DFT results

SevenNet-l3i5 (machine-learned potential) run on c-Zr3N4 (I-43d) finished: average volume per atom = 11.3 Å³ per atom [experiment: volume = 10.94 Å³/atom (diffraction)]
DFT (r2SCAN) run on tetragonal Hf5Ru4Au (P4/mmm) finished: average volume per atom = 17.4 Å³ per atom
r2SCAN+rVV10 run on triclinic C8H3Br2NO2 (P-1) finished: average volume per atom = 13.2 Å³ per atom
DFT (r2SCAN) run on hexagonal Nb3S4 (P6_3/m) finished: average volume per atom = 19.5 Å³ per atom
DFT (PBEsol) run on tetragonal FeCoNi2 (P4/mmm), under biaxial strain of +2% in the (001) plane finished: average volume per atom = 10.8 Å³ per atom
r2SCAN+rVV10 run on monoclinic C10H21Br2N3 (P2_1) finished: average volume per atom = 9.7 Å³ per atom
DFT (r2SCAN) run on Mg4B6O12S (I-43m) finished: average volume per atom = 9.8 Å³ per atom
DFT (PBEsol) run on ZnAsS (Pmn21) finished: average volume per atom = 18.3 Å³ per atom
DFT (PBEsol) run on rhombohedral perovskite LaAlO3, +2.4% [1-100] uniaxial strain finished: average volume per atom = 10.9 Å³ per atom [experiment: unstrained LaAlO3 (R-3c): volume = 10.85 Å³/atom (diffraction)]
DFT (r2SCAN) run on rhombohedral ordered NaI0.5Cl0.5 (R-3m) finished: average volume per atom = 27.7 Å³ per atom
DFT (r2SCAN) run on Co0.25Ga0.75Pt3 (Pm-3m), random solid solution finished: average volume per atom = 14.8 Å³ per atom
revTPSS run on orthorhombic OsB2 (Pmmn), at 3 GPa finished: average volume per atom = 9.0 Å³ per atom [experiment: OsB2 (Pmmn) at ambient pressure: volume = 9.14 Å³/atom (diffraction)]
r2SCAN+U run on monoclinic EuCo3O6 (C2/m) finished: average volume per atom = 11.1 Å³ per atom
DFT (PBEsol) run on monoclinic Sc4CuSeS2 (P2/m) finished: average volume per atom = 18.0 Å³ per atom
DFT (r2SCAN) run on rhombohedral Ag3CmS3 (R-3) finished: average volume per atom = 22.1 Å³ per atom
DFT (PBEsol) run on HfIr2In (I4/mmm) finished: average volume per atom = 16.6 Å³ per atom
DFT (r2SCAN) run on monoclinic Ni2Pt6Ge (C2/m) finished: average volume per atom = 14.3 Å³ per atom
DFT (r2SCAN) run on monoclinic Ba3ScBiSb2 (C2/m) finished: average volume per atom = 42.6 Å³ per atom
DFT (PBEsol) run on tetragonal Zr5S4 (I4/m) finished: average volume per atom = 19.9 Å³ per atom
DFT (LDA) run on wurtsalt ZnZrN2, under biaxial strain of +1.5% in the (0001) plane finished: average volume per atom = 12.1 Å³ per atom
DFT (LDA) run on tetragonal KNa2BN2 (I4/mmm) finished: average volume per atom = 14.4 Å³ per atom
TM run on orthorhombic ZrMnFeP2 (F222) finished: average volume per atom = 12.7 Å³ per atom
DFT (r2SCAN) run on trigonal Pb3P6O6N8 (P-3) finished: average volume per atom = 12.4 Å³ per atom
r2SCAN+SOC run on orthorhombic Mo2NiPt (Pmm2), under 2 GPa pressure finished: average volume per atom = 14.0 Å³ per atom